r2SCAN predicts that Sr2AgGe3 in Fmmm has an EFG Vzz (Ag) of 11.8 ×10²¹ V/m² and a ηQ(Ag) of 0.04.
SevenNet-0 (machine-learned potential) gives TaRh₃ in No. 194 a volume per atom of 15 Å3/atom. Experimentally, TaRh3 (Pm-3m) has a volume of 14.38 Å³/atom (diffraction).
r2SCAN predicts that LaYSc in No. 156 has an energy above hull (E_hull) of 87 meV/atom, an E_coh per atom of 3.94 eV/atom and a density of 4.80 g/cm³.
r2SCAN predicts that Mg₄NiPtIn₂ in No. 187 has a N(EF) with SOC of 0.36 per eV per atom.